Simulation summary

Compound & Space group & lab value & Theory & Bulk elastic modulus [GPa] \\
\hline
rhombohedral intermetallic WPt5 & #155 & - & DFT (PBEsol) & 308 \\
tetragonal Ca2NiPt3Ge4 (calcium nickel platinum germanide) & #115 & - & DFT (r2SCAN) & 116 \\
monoclinic intermetallic HfZr6Rh2 & #12 & - & DFT (r2SCAN) & 117 \\
BaP15 & P-1 & - & r²SCAN+rVV10 & 31 \\
orthorhombic V5Si (vanadium silicide) & #65 & - & DFT (r2SCAN) & 201 \\
Cu4BP & P4/mmm & - & DFT (PBEsol) & 159 \\
Y2ScMg & P4mm & - & PET-OMat-S (machine-learned potential) & 39 \\
triclinic Cs3KAg4O4 (cesium potassium silver oxide) & #1 & - & DFT (PBEsol) & 22 \\
orthorhombic ZnSb & Pbca & bulk modulus = 54.8 GPa (roughly, at 300 K, from ultrasonic elastic constants) & SCAN & 56 \\
Ni3In & Pm-3m & - & DFT (r2SCAN) & 173 \\
NaTaN2 & R-3m & - & PET-OMAD-S (machine-learned potential) & 136 \\
tetragonal Na5Co2S4Br & #107 & - & DFT (r2SCAN) & 36 \\
tetragonal Tb2Mn3Si5 (terbium manganese silicide) & #128 & - & DFT (r2SCAN) & 106 \\
trigonal ScIn3Ga6O12N2 & #156 & - & DFT (r2SCAN) & 196 \\
monoclinic ScAl7N8 (scandium aluminum nitride) & #8 & - & DFT (r2SCAN) & 199 \\
tetragonal ZnAl2SiN4 & #121 & - & PET-MAD-S 1.6 (machine-learned potential) & 197 \\